DFT (r2SCAN) run on Na2Cd(SO4)2·2H2O (space group P21/c) finished: V/N = 10.7 Å³ per atom; vs lab value: volume = 10.84 Å³/atom (diffraction)
r2SCANh run on Cu23HgAs7PoS32 (space group Cm) finished: V/N = 18.6 Å³ per atom
DFT (r2SCAN) run on Sr4CuZnW2O12 (space group P4/m) finished: V/N = 12.4 Å³ per atom
DFT (LDA) run on PdAg (space group Pmmn) finished: V/N = 15.0 Å³ per atom
DFT (r2SCAN) run on Sr2HfSiO6 (space group Fm-3m) finished: V/N = 11.6 Å³ per atom
DFT (r2SCAN) run on LaTaAs2 (space group R-3m) finished: V/N = 22.5 Å³ per atom
DFT (r2SCAN) run on Sc6Ni7Zn16 (space group Fm-3m) finished: V/N = 14.5 Å³ per atom
r2SCAN+rVV10 run on TlBaTaSe4 (space group P2_1/m) finished: V/N = 32.3 Å³ per atom